At the r2SCAN meta-GGA level, Fe2Pd3 [Cmcm, No. 63] shows a shear modulus of 43.2 GPa, a Young's modulus of 119 GPa, a Poisson ratio of 0.38, a density of 10.1 g/cm³, a hydrostatic bulk modulus of 170 GPa and a universal anisotropy index of 2.9.
According to r2SCAN meta-GGA, beta-B2O3 has a shear modulus of 171 GPa, a Young's modulus of 386 GPa, a Poisson ratio of 0.13, a density of 3.10 g/cm³, a hydrostatic bulk modulus of 170 GPa and a universal anisotropy index of 0.25. Experimentally, B2O3 (Cmc21) has a density of 3.11 g/cm³ (B2O3-II) and a bulk modulus of 169 GPa (powder, synchrotron X-ray diffraction in a diamond anvil cell). Experimentally, B2O3 (amorphous) has a shear modulus of 7 GPa, a Young's modulus of 17 GPa and a Poisson's ratio of 0.26 (293 K).
At the r2SCAN meta-GGA level, ScHfSi4 [Amm2, No. 38] shows a shear modulus of 91.1 GPa, a Young's modulus of 215 GPa, a Poisson ratio of 0.18, a density of 5.64 g/cm³, a hydrostatic bulk modulus of 106 GPa and a universal anisotropy index of 0.68.
According to r2SCAN meta-GGA, MgPt5Zn2 [I4/mmm, No. 139] has a shear modulus of 68.9 GPa, a Young's modulus of 185 GPa, a Poisson ratio of 0.34, a density of 15.9 g/cm³, a hydrostatic bulk modulus of 199 GPa and a universal anisotropy index of 0.86.
At the r2SCAN meta-GGA level, LaCu2Ga3 [P6/mmm, No. 191] shows a shear modulus of 52.7 GPa, a Young's modulus of 134 GPa, a Poisson ratio of 0.27, a density of 7.61 g/cm³, a hydrostatic bulk modulus of 96.5 GPa and a universal anisotropy index of 0.21.
At the r2SCAN+U level, ZnMo2O4 [Fd-3m, No. 227] shows a shear modulus of 42.0 GPa, a Young's modulus of 116 GPa, a Poisson ratio of 0.39, a density of 6.34 g/cm³, a hydrostatic bulk modulus of 169 GPa and a universal anisotropy index of 0.06.
According to r2SCAN+U, Sr2Fe(PO4)3 [C2/c, No. 15] has a shear modulus of 38.8 GPa, a Young's modulus of 97.1 GPa, a Poisson ratio of 0.25, a density of 3.71 g/cm³, a hydrostatic bulk modulus of 61.8 GPa and a universal anisotropy index of 0.69.
According to r2SCAN meta-GGA, NaZnHP2O7 [P-1, No. 2] has a shear modulus of 35.7 GPa, a Young's modulus of 90.6 GPa, a Poisson ratio of 0.27, a density of 3.39 g/cm³, a hydrostatic bulk modulus of 64.1 GPa and a universal anisotropy index of 0.46.
According to r2SCAN meta-GGA, V5Cr4Ru [P4/mmm] has a shear modulus of 77 GPa and a Young's modulus of 198 GPa.
At the r2SCAN meta-GGA level, La2TeO6 [P212121, No. 19] shows a shear modulus of 47.8 GPa, a Young's modulus of 126 GPa, a Poisson ratio of 0.32, a density of 6.11 g/cm³, a hydrostatic bulk modulus of 115 GPa and a universal anisotropy index of 0.14.
At the r2SCAN meta-GGA level, PbInIO6 [P312, No. 149] shows a shear modulus of 37 GPa and a Young's modulus of 98 GPa.
At the r2SCAN meta-GGA level, TmPdZn [Pnma, No. 62] shows a shear modulus of 27.3 GPa, a Young's modulus of 75.3 GPa, a Poisson ratio of 0.38, a density of 10.1 g/cm³, a hydrostatic bulk modulus of 104 GPa and a universal anisotropy index of 3.6.